orthorhombic YNi4In in Cmmm / DFT-r2SCAN / calculated energy band gap 0.00 eV
orthorhombic CaY2S3 in Immm / DFT-r2SCAN / calculated energy band gap 0.00 eV
rhombohedral palladium diselenide in R-3m / DFT-HSE06 / calculated energy band gap 0.00 eV; vs observed: PdSe2 (Pbca): band gap 0.4 eV (powder, resistivity)
tetragonal K2SiTe5 in I4/mcm / r2SCAN+rVV10 / calculated energy band gap 0.75 eV